First-principles data

ordered AlSe0.5S0.5, two-dimensional structure, bilayer, parallel stacking, Se over Al / PET-OMAD-S+D3(BJ) (machine-learned potential) / binding energy of the two layers: 0.417 J/m²
CaAlZrF9 (P1, triclinic) / HSE / energy of formation: -3.9 eV per atom
Y2O2S (P63/mmc, hexagonal) / HSE / calculated least direct gap: 4.16 eV
InSb(P2O7)2 (Pna21, orthorhombic) / HSE / calculated band gap: 5.4 eV
CrTe2I (Cmcm, orthorhombic) / r2SCAN+rVV10 / hole mass in the heaviest direction: 1.13 mₑ / holes' distance to the next band at their edge: 0.34 eV / electrons' least distance to the next band, among the states near their edge: 0.92 eV / holes' least distance to the next band, among the states near their edge: 0.24 eV
ZnTi2SnO6 (P-3) / r²SCAN (remark: without LO-TO splitting) / top optical phonon: 758 cm⁻¹
Zn4In2O7 (P63/mmc, hexagonal) / r²SCAN / net moment: 0.0 μB per atom
NaYSi2N4 (I-4) / r²SCAN / volume: 12 Å³ per atom
LuSbO4 (P2/c, monoclinic) / r²SCAN / calculated least direct gap: 3.26 eV
Ba2CrOsO6 (P-3m1, trigonal) / r2SCAN+U / density: 7.07 g/cm³
(SF3)(AsF6) (P63, hexagonal) / r2SCAN+D4 / net moment: 0.0 μB per atom
InSbSe3 (R3m), sheet, 2 layers / rVV10 / calculated band gap: 0.4 eV [experimental value: bulk InSbSe3 (α, orthorhombic): band gap = 1.1 eV]
MoTaC2 (P-3m1, trigonal), constrained to the MoVC2 lattice / PBE+SOC / density of states within about 0.2 eV of the Fermi level: 0.525 states/eV per atom / mean Fermi velocity: 4.148 10⁵ m/s
KNbTe2 (P63/mmc, hexagonal) / HSE / calculated least direct gap: 0.96 eV
Mg3CuZn5 (P-3m1, trigonal), pH: 7 / a Pourbaix diagram (r2SCAN, with tabulated energies of ions and oxides) / driving force to decompose in water at pH 7 and 1.23 V: 4.15 eV per atom / share of its atoms other than O and H that dissolve or leave as gas at pH 7 and 1.23 V: 89 % / volume of the solids with oxygen that it turns into at pH 7 and 1.23 V, over its own: 0.2
Cs3LuGe3O9 (Cmcm, orthorhombic) / r2SCAN, of the electrons alone, at long wavelengths / refractive index: 1.714 / birefringence: 0.046
Bi2O2S (C2/m, monoclinic) / r2SCAN+rVV10 / calculated band gap: 1.2 eV
AgGaSeTe (R3m, rhombohedral), constrained to the InGaSeTe lattice / r2SCAN+D4 / calculated band gap: 0.0 eV
Cs3InSn4 (Cmcm, orthorhombic) / r²SCAN / energy of formation: -0.3 eV per atom
WTa2 (P-3m1, trigonal) / EAM (force field) / volume: 17 Å³ per atom
MgIr5B4 (Immm, orthorhombic) / r²SCAN / density: 14.13 g/cm³ / cohesive energy: 6.52 eV/atom / states at Fermi level: 0.17 per eV per atom
NaCoO2 (P-3m1, trigonal) / GGA-PBE / density: 4.797 g/cm³ / mean distance to the nearest neighbour: 2.062 Å / lattice constant a: 2.905 Å / lattice constant c: 5.396 Å / shortest distance from Co to another atom: 1.955 Å
BiSbO2I2 (P4mm, tetragonal) / HSE / calculated least direct gap: 2.40 eV
Li4ClF3 (Pm-3m) / LDA / volume: 10 Å³ per atom